## Ga3Se2S (space group Cm), 2D sheet, 2L
PET-OMat-S+D3(BJ) (machine-learned potential) results
energy of cleavage: 0.3 J/m2

## OsCrCd2O6 (space group R3)
DFT (r2SCAN) results
volume per atom: 12 Å³ per atom

## Sn3Ca (space group Pm-3m), compare: mixture
DFT-PBEsol results
electronic band gap from the PBE functional revised for solids (PBEsol): 0.00 eV

## CdZn2S2Se (space group Imm2), (100) surface, 4.0 Å film
DFT-PBE results
valence band maximum below the vacuum level: 5.8 eV

## NbO2I (space group Ama2)
DFT (r2SCAN) results
high-frequency dielectric constant: 6.30

## GaMoO9P2 (space group P4cc)
r2SCAN+U results
formation energy per atom: -2.3 eV atom⁻¹

## SnCuO2 (space group P4mm), sheet, 4 layers
PBE+D3(BJ) results
remark: doubtful
energy of cleavage: 0.4 J/m2

## Si:B,Sn grown at 1200 °C with [B] = 10^20.55 cm⁻³ and [Sn] = 10^20.3 cm⁻³
VASP (PBEsol with hybrid band edges) results
remark: in holes, at the solubility limit
log10 doping limit (cm⁻³): 19.97

## MoMg3O6 (space group R3)
r2SCAN+rVV10 results
volume per atom: 10 Å³ per atom

## L12 scandium trialuminide
DFT-PBEsol results
remark: doubtful
average electron speed at the Fermi level: 7.205 10⁵ m/s

## titanium Σ7(21-30) grain boundary co-doped with beryllium and nickel
VASP (PBEsol) results
grain boundary energy per unit area: -0.053 J/m2
ΔE_seg: -0.660 eV per solute
e_GB: 0.603 Å

## PbTl2S2 (space group R-3m)
optB86b-vdW results
magnetic moment: 0.0 Bohr magnetons per atom

## CaHfN2 (space group R-3m)
DFT (r2SCAN) results
ρ: 7.88 g cm⁻³
energy above the convex hull of competing phases: -183 meV/atom
E_coh: 6.32 eV atom⁻¹

## CdSiN2 (space group I-42d)
DFT (r2SCAN) results
ρ: 5.95 g cm⁻³
energy above the convex hull of competing phases: 23 meV/atom
E_coh: 4.56 eV atom⁻¹

## Hf3ZrN4 (space group P4/mmm)
DFT-PBEsol results
remark: without LO-TO splitting
top zone-centre optical mode: 547 1/cm

## Ag2F9 (space group P321)
DFT-PBE results
formation energy per atom: -0.7 eV atom⁻¹

## beryllium pyrophosphate (space group C2/m)
r2SCAN+rVV10 results
formation energy per atom: -2.6 eV atom⁻¹

## Co4LaCaB4 (space group P4/mmm)
DFT (r2SCAN) results
magnetic moment: 0.0 Bohr magnetons per atom

## NaBa2Au3 (space group Cmmm)
DFT (r2SCAN) results
ρ: 8.44 g cm⁻³
E_coh: 3.18 eV atom⁻¹
electronic DOS g(E_F): 0.555 per eV per atom

## WTaS2Se2 (space group P3m1), Bi on the Se site (next to 3 W), 1 of 8 replaced
PBE+D3(BJ) results
lattice parameter along the a axis: 3.294 Å
unit cell dimension c: 12.54 Å
mean dopant-site bond length (CN = 3): 2.904 Å
volumetric strain based on volume per atom: 1.558 %

## alpha-BeI2 (space group Ibam)
r2SCAN+rVV10 results
highest hole effective mass in any crystal direction: 2.40 m₀
separation ΔE between the top valence band and the next lower band at the hole band edge: 0.47 eV
smallest splitting between the lowest and next conduction bands near the conduction band minimum: 0.42 eV
minimum splitting between the top two valence bands near the VBM: 0.00 eV
absolute CBM offset between spin channels: 0.00 eV
splitting between the spin-up and spin-down valence band maxima: 0.00 eV

## SnVRh2 (space group I4/mmm)
DFT-PBE results
maximum on-site magnetic moment: 1.21 μB
magnetization: 0.00 T
unsigned degree of spin polarisation at E_F: 0.0 %
E(lowest non-FM order) − E(FM): -5 meV per magnetic atom

## 4H-zinc sulphide (space group P63mc), P63mc starting geometry
DFT-PBEsol results
lowest zone-center optical phonon frequency (negative if imaginary): 56.82 1/cm
lattice contribution to the thermal conductivity normal to the c axis at 300 K: 34.95 W/(m·K)
c-axis component of the lattice thermal conductivity tensor at 300 K: 32.88 W/(m·K)
experiment: ZnS (phase not stated): thermal conductivity 0.26 W/(cm K) (300 K); ZnS (wurtzite, P63mc): thermal conductivity 27 W/(m K) (in the basal plane)

## In2BaSiS6 (space group Cc)
r2SCAN+rVV10 results
volume per atom: 25 Å³ per atom

## LiPt2Zn (space group I4/mmm)
DFT (r2SCAN) results
r2SCAN resistivity of a square wire of width 8 nm at 300 K: 14.0 micro-ohm cm

## GeSb2Se2Te2 (space group R-3m), (10-11) surface, slab thickness = 11.0 Å
DFT-PBEsol results
remark: doubtful: the gap is so narrow that the bands may be crossed or inverted
theoretical minimum direct band gap: 0.151 eV

## disilicon dinitride oxide (space group Cmc21), ε_[010] = +2%, uniaxial
DFT-PBEsol results
lowest zone-center optical phonon frequency (negative if imaginary): 167.8 1/cm
mean κ_lat (T = 300 K): 74.78 W/(m·K)
isotopically pure lattice thermal conductivity κ_pure at 300 K, averaged over x, y and z: 75.90 W/(m·K)

## MgCu2O4 (space group Imma)
DFT (r2SCAN) results
formation energy per atom: -1.2 eV atom⁻¹

## RbF2 (space group I4/mmm)
DFT (r2SCAN) results
ρ: 3.46 g cm⁻³
energy above the convex hull of competing phases: 36 meV/atom
E_coh: 2.84 eV atom⁻¹

## Li2KSb (space group Fm-3m)
DFT (r2SCAN) results
average electron effective mass: 0.47 m₀

## NbSn2ScO6 (space group Pc)
hybrid DFT (HSE06) results
theoretical energy band gap: 3.2 eV

## Bi2Mg2Ca (space group P-3m1)
DFT-PBEsol results
lowest zone-center optical phonon frequency (negative if imaginary): 57.81 1/cm
mean κ_lat (T = 300 K): 3.833 W/(m·K)
lattice contribution to the thermal conductivity normal to the c axis at 300 K: 3.747 W/(m·K)
c-axis component of the lattice thermal conductivity tensor at 300 K: 4.005 W/(m·K)
isotopically pure lattice thermal conductivity κ_pure at 300 K, averaged over x, y and z: 3.851 W/(m·K)
experiment: thermal conductivity 2.91 W/(m K) (polycrystal, 295 K, less the electrons' part, measured total less Wiedemann-Franz electronic part)